Task: estimate the HSE06 result for AlScN₂ in C2/m.
Answer: calculated bandgap energy 2.74 eV

Task: estimate the r²SCAN+U result for Fe₈Ge₃O₁₆ in P1.
Answer: calculated bandgap energy 0.79 eV

Task: estimate the HSE06 result for Zr₂LiNaS₅ in C2/m.
Answer: calculated bandgap energy 2.03 eV

Q: What does HSE06 give for Tl5Se2Cl in I4/mcm?
A: The calculated bandgap energy is 0.35 eV.

Q: What does HSE06@PBE give for ZnCdSe₂ in P4̄m2?
A: The calculated bandgap energy is 1.72 eV.
When ZnCdSe2 (alloy, F-43m) is measured, the band gap is 2.1 eV (experimental value quoted from Adachi's 2009 compilation).

Task: estimate the HSE06 result for HfH₂Br₂ in P4̄m2.
Answer: calculated bandgap energy 2.54 eV

Task: estimate the r²SCAN+rVV10 result for Tl₂CsSbF₆ in P1̄.
Answer: calculated bandgap energy 4.07 eV

Q: What does HSEsol give for Ag₂S in Cmcm?
A: The calculated bandgap energy is 1.98 eV.
In experiments on Ag2S (P21/c), the band gap is 1.1 eV.

Task: estimate the HSE06@PBE result for Zn₃MgSe₄ in I4̄2m.
Answer: calculated bandgap energy 2.62 eV

Task: estimate the PBEsol result for ζ′-SnAu₅ (uniaxial strain ∥ [0001]: +2.4%, transverse dimensions constant).
Answer: calculated bandgap energy 0.00 eV
Experimentally, unstrained SnAu5 (R32) has a band gap of 0 eV (a metal, no gap).

Task: estimate the GW (G0W0 from PBE) result for Be2C in Fm-3m (-0.8% biaxial strain in the (001) plane).
Answer: calculated bandgap energy 1.92 eV

Task: estimate the r2SCAN result for InAuAgSn in P3m1 (on the lattice of InAuPdSn).
Answer: calculated bandgap energy 0.00 eV

Task: estimate the GW (G0W0 from PBE) result for B1 BaTe (pressure: 2 GPa).
Answer: calculated bandgap energy 2.30 eV

Task: estimate the r2SCAN result for KIO₂F₂ in P4̄.
Answer: calculated bandgap energy 4.83 eV

Task: estimate the HSE06 result for AgI₃ in R3̄m.
Answer: calculated bandgap energy 0.74 eV

Task: estimate the r²SCAN+rVV10 result for Bi₈Ni₈Cs in P422.
Answer: calculated bandgap energy 0.00 eV